Computed values

crystal  space group  case  functional  result  experimental value
nickel(II) oxide  R3̄m  -  r2SCAN+U  E_f -1.22 eV/atom  NiO (rocksalt, Fm-3m): formation enthalpy -239.7 kJ/mol (298 K)
fcc Ir  Fm-3m  at 10 GPa  GGA-PBE  density of electronic states g(E) within roughly 0.2 eV on either side of the Fermi level 0.861 states/eV per atom; average electron speed at the Fermi level 8.280 10⁵ m/s; directionally averaged bare plasma frequency 10.98 eV; direction-averaged ρλ 3.622 10⁻¹⁶ Ω m²  Ir (Fm-3m): product of resistivity and mean free path 3.8 10⁻¹⁶ Ω m² (film, 295 K, by Fuchs' model, Fuchs-Sondheimer fit of resistivity against thickness)
Pb2AcF7  R3m  -  r2SCAN+rVV10  average volume per atom 15.9 Å3/atom  -
Pa  Fm-3m  Ta substituting for Pa, 1 in 27  GGA-PBEsol  density of electronic states g(E) within roughly 0.4 eV on either side of the Fermi level 1.945 states/eV per atom  -